{"compound": "CaC2", "space_group": "P2", "experiment": "CaC2 (I4/mmm): formation enthalpy = -59.1 kJ/mol (298 K)", "method": "r2SCANh", "formation energy from the elements [eV/atom]": -0.06}
{"compound": "BaH2TeO2F4", "space_group": "Pmn21", "system": "electrons", "method": "r2SCAN with spin–orbit coupling", "remark": "The electrons are so heavy that they may hop rather than move in bands, which the calculation assumes", "Seebeck coefficient at 300 K and a carrier concentration of 1e+18 cm⁻³ [uV/K]": -762, "Seebeck coefficient at 300 K and a carrier concentration of 1e+19 cm⁻³ [uV/K]": -564, "Seebeck coefficient at 300 K and a carrier concentration of 1e+20 cm⁻³ [uV/K]": -366, "Seebeck coefficient at 300 K and a carrier concentration of 1e+21 cm⁻³ [uV/K]": -168}
{"compound": "cubic Ni3Ga7", "space_group": "Im-3m, #229", "system": "p-type transport", "method": "r2SCAN with spin–orbit coupling", "remark": "The undoped crystal's own electrons and holes change the coefficient by 10 μV/K or more up to 10²¹ per cm³ at 300 K, up to 10²¹ at 600 K and up to 10²¹ at 900 K, and the second set's often at heavier doping and lower temperature too. Those values, of which some even have their sign reversed, hang on the overlap, and on giving electrons and holes the same relaxation time. HSE06 gives these bands no gap", "Seebeck coefficient at 600 K and a carrier concentration of 1e+18 cm⁻³ [uV/K]": -7, "Seebeck coefficient at 600 K and a carrier concentration of 1e+19 cm⁻³ [uV/K]": -7, "Seebeck coefficient at 600 K and a carrier concentration of 1e+20 cm⁻³ [uV/K]": -7, "Seebeck coefficient at 600 K and a carrier concentration of 1e+21 cm⁻³ [uV/K]": -10}
{"compound": "hexagonal La3MnIn3Ge2", "space_group": "P-62m, #189", "method": "r²SCAN", "La 5d projected DOS at the Fermi level (states/eV per La atom)": 0.54, "La 4f projected DOS at the Fermi level (states/eV per La atom)": 0.043, "Mn 3d projected DOS at the Fermi level (states/eV per Mn atom)": 0.47, "In 5s projected DOS at the Fermi level (states/eV per In atom)": 0.027, "In 5p projected DOS at the Fermi level (states/eV per In atom)": 0.13, "Ge 4s projected DOS at the Fermi level (states/eV per Ge atom)": 0.010}
{"compound": "tetragonal PdAu2O4", "space_group": "P4/ncc, #130", "system": "at 300 K", "method": "r²SCAN", "50% quantile of the κL-weighted phonon frequency distribution for a 100 nm grain size [cm⁻¹]": 83, "90% quantile of the κL-weighted phonon frequency distribution for a 100 nm grain size [cm⁻¹]": 171}
{"compound": "TlIn3O4(OH)4", "space_group": "P-1", "method": "HSE06+D3", "computed band gap including spin-orbit coupling [eV]": 2.77, "volumetric mass density [g/cm³]": 7.10, "energy relative to competing phases [meV atom⁻¹]": 19}
{"compound": "EuIrGe3", "space_group": "I4mm", "method": "r²SCAN", "Eu-projected spin moment magnitude from a calculation with spin-orbit coupling [μB]": 6.71}
{"compound": "orthorhombic IrGe", "space_group": "Pnma, #62", "experiment": "a = 5.605, b = 3.484, c = 6.296 Å (orthorhombic MnP-type, Pnma setting, single crystal X-ray diffraction, on the paper's own axes)", "method": "vdW-DF3-opt2", "lattice parameter a [Å]": 5.577, "b-axis lattice constant [Å]": 3.605, "unit cell dimension c [Å]": 6.279}
{"compound": "Hf2IrZn", "space_group": "P21/m", "method": "r²SCAN", "CIE L*": 77, "a* (CIELAB colour)": -2, "b* coordinate in CIELAB colour space": 8, "C* value in CIELAB color space": 9}
{"compound": "Re2PtN", "space_group": "P-6m2", "method": "r²SCAN", "bulk modulus K [GPa]": 368}
{"compound": "CeAg2ZnF8", "space_group": "P-1", "method": "r²SCAN", "Vzz(Ag) [×10²¹ V/m²]": 3.41, "asymmetry parameter of the electric field gradient at Ag": 0.59, "Vzz(Zn) [×10²¹ V/m²]": 13.6, "asymmetry parameter of the electric field gradient at Zn": 0.19, "modulus of the zinc nuclear quadrupole coupling e²Qq/h [MHz]": 40.0, "highest-frequency Zn NQR line [MHz]": 11.9}
{"compound": "orthorhombic Na5TcO4F2", "space_group": "Amm2, #38", "method": "r²SCAN", "θCW [K]": -17}
{"compound": "orthorhombic Cu2ZnSiSe2Te2", "space_group": "Fmm2, #42", "method": "HSE", "wavenumber of the lowest-lying optical phonon at the Brillouin zone centre (negative if imaginary) [cm⁻¹]": 56.88}
{"compound": "PSF3", "space_group": "P21/c", "method": "r2SCAN+rVV10", "P 3p PDOS per atom integrated over occupied states": 1.3, "P 3p-band center vs. VBM (occupied states) [eV]": -5.84, "S 3p PDOS per atom integrated over occupied states": 4.4, "S 3p-band center vs. VBM (occupied states) [eV]": -0.96, "F 2p PDOS per atom integrated over occupied states": 5.4, "F 2p-band center vs. VBM (occupied states) [eV]": -6.04}
{"compound": "tetragonal SrLaMnWO6", "space_group": "I-4, #82", "method": "r2SCAN+U shifted to the HSE06 gap", "zero-frequency electronic refractive index": 2.23, "high-frequency dielectric constant": 4.98, "refractive index at a wavelength of 589 nm": 2.38, "double refraction at long wavelengths": 0.120, "Δn(589 nm)": 0.127, "direct absorption edge (α = 1 μm⁻¹) [eV]": 2.07}
{"compound": "rhombohedral Mn3Co2", "space_group": "R-3m, #166", "method": "r²SCAN", "r²SCAN-calculated μ_0M_s [T]": 0.00}
{"compound": "cubic NbNi4Ru", "space_group": "F-43m, #216", "method": "r²SCAN", "atomic volume [Å3/atom]": 12.0}
{"compound": "monoclinic Sr2GeTe2S2", "space_group": "P21/m, #11", "method": "r2SCAN+rVV10", "elastic tensor component C11 [GPa]": 57.5, "elastic tensor component C12 [GPa]": 23.9, "elastic tensor component C13 [GPa]": 22.9, "elastic tensor component C22 [GPa]": 66.4, "elastic tensor component C23 [GPa]": 19.4, "elastic tensor component C33 [GPa]": 67.5}
{"compound": "hexagonal tungsten disilicide", "method": "r²SCAN", "effective mass of electrons [m₀]": 0.40}
{"compound": "tetragonal tristrontium silicate", "space_group": "I4/mcm, #140", "system": "p-type transport", "method": "r2SCAN with spin–orbit coupling", "peak relaxation-time-normalized power factor at 300 K [×10¹⁰ W/(m K² s)]": 51, "peak relaxation-time-normalized power factor at 600 K [×10¹⁰ W/(m K² s)]": 72, "peak relaxation-time-normalized power factor at 900 K [×10¹⁰ W/(m K² s)]": 81}
{"compound": "hexagonal Zr2NiAs2", "space_group": "P63/mmc, #194", "method": "r²SCAN", "root-mean-square displacement of Zr along one axis at 0 K [Å]": 0.038, "root-mean-square displacement of Ni along one axis at 0 K [Å]": 0.044, "root-mean-square displacement of As along one axis at 0 K [Å]": 0.037}
{"compound": "monoclinic Cu2SiTe3 (100)", "space_group": "Cc, #9", "method": "r2SCAN+rVV10", "remark": "may be polar", "surface formation energy [J/m2]": 0.52}
{"compound": "a-Tb2O3 in contact with gallium nitride", "method": "r2SCAN with hybrid band edges", "remark": "a learned potential made the glass; 4f levels left out", "valence band discontinuity (barrier for holes) [eV]": 1.09}
{"compound": "cubic RhPtSi", "space_group": "F-43m, #216", "method": "r²SCAN", "DOS at EF [per eV per atom]": 0.31}
{"compound": "monoclinic Rh2CuZn", "space_group": "C2/m, #12", "method": "r²SCAN", "ε″ (interband, 3 eV)": 12, "ε″ (interband, 5 eV)": 5.9}
{"compound": "monoclinic CeMoO4Br", "space_group": "Pc, #7", "method": "r2SCAN+U", "remark": "One compound that might be among its lowest competing phases, CeMo16O44 (space group R-3, with 61 atoms in its primitive cell), went uncalculated, so the energy above the hull may be too low", "E above hull [meV atom⁻¹]": 0.0}
{"compound": "V3Ru4Ge", "space_group": "R-3m", "method": "r²SCAN", "CIE L*": 83, "a* (CIELAB colour)": -1, "b* coordinate in CIELAB colour space": 2, "C* value in CIELAB color space": 2}
{"compound": "orthorhombic potassium calcium bromide", "space_group": "Pnma, #62", "method": "r2SCAN+rVV10", "elastic tensor component C11 [GPa]": 44.9, "elastic tensor component C12 [GPa]": 13.6, "elastic tensor component C13 [GPa]": 19.5, "elastic tensor component C22 [GPa]": 41.4, "elastic tensor component C23 [GPa]": 12.4, "elastic tensor component C33 [GPa]": 26.0}
{"compound": "KPrF4", "space_group": "Pnma", "system": "(100) surface, ending in half a plane of F over 2 F and F", "method": "r²SCAN", "surface formation energy [J/m2]": 0.63}
{"compound": "orthorhombic NaLiFe(PO4)F", "space_group": "Pnma, #62", "method": "r2SCAN+U", "net magnetic moment μ [Bohr magnetons per atom]": 0.00}
{"compound": "rhombohedral Sr3Rh2O6", "space_group": "R-3c, #167", "method": "r²SCAN", "dE_g/dP [meV/GPa]": 8.8, "computed ∂Eg/∂(ln V) [eV]": -1.10, "computed V(∂Eg^dir/∂V) [eV]": -1.17, "bulk modulus [GPa]": 126}
{"compound": "CaLa4Fe", "space_group": "P21/m", "method": "r²SCAN", "atomic volume [Å3/atom]": 35.4}